r²SCAN with HSE06 band edges run on AgCuS (Pnma), Cu vacancy, in the growth that favours it most finished: E_form at the VBM (q = 0) = 0.62 eV, E_form at the VBM (q = -1) = 0.65 eV
HSE06 run on BaPtSi3 (I4mm, #107), (001) biaxial strain, ε = -4.5% finished: cell volume per atom = 18 Å³/atom
HSE06 run on Cd4Hg2S3Se3 (P3m1, #156), P = 3 GPa finished: calculated minimum vertical band gap = 1.062 eV
r²SCAN+rVV10 run on DySb(110) surface (Fm-3m, #225), terminated by a half-occupied layer of DySb, with DySb beneath finished: surface energy γ = 1.1 J m⁻²
r2SCAN run on C2Nb4SbZn (P-6m2, #187) finished: dNN(Nb–C) = 2.19 Å, dNN(Nb–Zn) = 2.85 Å, dNN(Nb–Sb) = 2.87 Å
PBEsol run on Li2MnSe4Zr (P2/m, #10), (100)-layered antiferromagnetic order finished: N(E) within ~0.4 eV of EF = 0.248 states/eV per atom, maximum spin magnetic moment on a single atom = 4.002 μB, energy referenced to the solution from a ferromagnetic initial guess = -22.36 meV per Mn atom
HSE06 run on B2CaO4 (P2_1, #4) finished: cell volume per atom = 9 Å³/atom; vs lab value: B2CaO4 (Pccn): volume 10.35 Å³/atom (diffraction)
r2SCAN run on FeSiZr (Pnma, #62) finished: mean vibrational frequency = 239 cm^-1, Debye temperature from the mean phonon frequency = 458 K, max. phononic bandgap width = 63 cm^-1, zero-point energy (ZPE) = 44.4 meV atom⁻¹, heat capacity per unit mass at constant volume and 298 K = 0.378 J/g·K
r2SCAN run on Al2Si4Y3 (C2/m, #12) finished: ε1 at 633 nm = -7.4, imaginary permittivity ε″ at 633 nm = 23
r²SCAN+rVV10 run on C6H7IN2S (P-1) finished: principal EFG component Vzz at the S site = -18.9 ×10²¹ V/m², ηQ(S) = 0.93, S quadrupolar coupling magnitude = 31.7 MHz, highest S NQR frequency = 18.0 MHz, principal EFG component Vzz at the I site = 5.33 ×10²¹ V/m², ηQ(I) = 0.97
r²SCAN+rVV10 run on Sr2CaSe3 (Immm), at 600 K finished: upper cut-off frequency enclosing 50% of the integrated spectral thermal conductivity κ(ω) = 63 cm^-1, upper cut-off frequency enclosing 90% of the integrated spectral thermal conductivity κ(ω) = 115 cm^-1
r²SCAN+rVV10 run on BaNaP (P-62m, #189), temperature: 600 K finished: a-axis κph within one 100 nm crystallite = 0.86 W/mK, lattice thermal conductivity κL of an individual 100 nm crystallite along the b axis = 0.86 W/mK, lattice thermal conductivity along the c axis within a single 100 nm grain = 1.1 W/mK